Computed values

| Compound | Space group | Case | experimental value | Method | Result |
|---|---|---|---|---|---|
| YZrBi | #139 | - | - | r2SCAN | lowest optical phonon at the zone centre (negative if imaginary) 64.15 cm⁻¹ |
| rock-salt GaTe | Fm-3m | +1.5% biaxial strain in the (001) plane | - | PBEsol | lowest optical phonon at the zone centre (negative if imaginary) 68.47 cm⁻¹ |
| Al2GeS | I-42d | -0.5% biaxial strain in the (110) plane | - | SevenNet-l3i5 (machine-learned potential) | lowest optical phonon at the zone centre (negative if imaginary) 85.89 cm⁻¹ |
| TiCuZn | #99 | - | - | PBEsol | lowest optical phonon at the zone centre (negative if imaginary) 94.54 cm⁻¹; resistivity from phonons at 300 K (in the basal plane) 21.15 μΩ cm; resistivity from phonons at 300 K (along c) 34.50 μΩ cm; electron-phonon coupling constant λ 0.614; electrons' mean free path at 300 K 3.664 nm |
| CaYSe2 | #123 | - | - | PBEsol | lowest optical phonon at the zone centre (negative if imaginary) 84.71 cm⁻¹; resistivity from phonons at 300 K (in the basal plane) 22.00 μΩ cm; resistivity from phonons at 300 K (along c) 18.01 μΩ cm; electron-phonon coupling constant λ 0.322; electrons' mean free path at 300 K 9.407 nm |
| SrAg2Se2 | #166 | - | - | BLYP | lowest optical phonon at the zone centre (negative if imaginary) 64.97 cm⁻¹ |
| omega-phase Ti | - | +1.5% [0001] uniaxial strain, lateral dimensions fixed | - | GFN1-xTB (tight binding) | lowest optical phonon at the zone centre (negative if imaginary) -40.01 cm⁻¹ |
| NbAu2 | P6/mmm | at 4 GPa | - | r2SCAN | lowest optical phonon at the zone centre (negative if imaginary) 58.80 cm⁻¹ |
| LiScNiPb | #216 | - | - | MACE-MPA-0+D3(BJ) (machine-learned potential) | lowest optical phonon at the zone centre (negative if imaginary) 172.5 cm⁻¹ |
| LiSb3O4Cl2 | #38 | +2% (100) biaxial strain | - | HSE06 | lowest optical phonon at the zone centre (negative if imaginary) 57.87 cm⁻¹ |
| RbBiSe2 | #166 | - | - | vdW-DF2 | lowest optical phonon at the zone centre (negative if imaginary) 45.41 cm⁻¹ |
| Na2ZnGeSeS3 | #8 | lattice fixed to that of Na2ZnSnSeS3 | - | PBEsol | lowest optical phonon at the zone centre (negative if imaginary) 68.38 cm⁻¹ |
| cubic AlP | - | [111] axis strained uniaxially by +1.2% | unstrained AlP (F-43m): electronic permittivity 7.54; unstrained AlP (zinc-blende, F-43m): refractive index 2.99 (at 500 nm) | r2SCAN | lowest optical phonon at the zone centre (negative if imaginary) 432.4 cm⁻¹; mean electronic relative permittivity 7.335; long-wavelength refractive index (mean over directions) 2.708; birefringence (extraordinary less ordinary index) 0.016 |
| NbAsS | #71 | lattice fixed to that of NbPS | - | r2SCAN | lowest optical phonon at the zone centre (negative if imaginary) 99.59 cm⁻¹ |
| Ca3W2N6 | #139 | -3.6% (001) biaxial strain | - | PET-MAD-S 1.6 (machine-learned potential) | lowest optical phonon at the zone centre (negative if imaginary) 17.23 cm⁻¹ |
| NiAg3In2 | #10 | - | - | PBEsol | lowest optical phonon at the zone centre (negative if imaginary) 60.24 cm⁻¹ |
| W3N | #182 | - | - | PBEsol | lowest optical phonon at the zone centre (negative if imaginary) 105.6 cm⁻¹ |
| In4As2NP | #8 | [001] axis strained uniaxially by +3% | - | MACE-MPA-0 (machine-learned potential) | lowest optical phonon at the zone centre (negative if imaginary) 47.70 cm⁻¹ |